First-principles data

When SrCuSeF in P4/nmm (-1% uniaxial strain along [110]) is calculated with WC, the computed smallest direct gap is 1.072 eV. In experiments on SrCuSeF (P4/nmm), the optical gap is 2.8 eV (at an unstated temperature, by optical transmission, on a film).
When hexagonal intermetallic FeNi6Pd in P-6m2 is calculated with r²SCAN, the states at the Fermi level per eV per atom of its element (Fe 3d) is 0.37, the states at the Fermi level per eV per atom of its element (Ni 3d) is 1.32 and the states at the Fermi level per eV per atom of its element (Pd 4d) is 0.97.